First-principles data

Measurements on GeO2 (P42/mnm) find a band gap of 4.6 eV (rutile, single crystal, spectroscopic ellipsometry). Within G0W0 from r2SCAN, rutile GeO2 (P42/mnm) (start: r²SCAN) is found to have a least direct gap by G0W0 from r2SCAN of 4.49 eV and an excess of the least direct gap over the band gap by G0W0 from r2SCAN of 0.00 eV.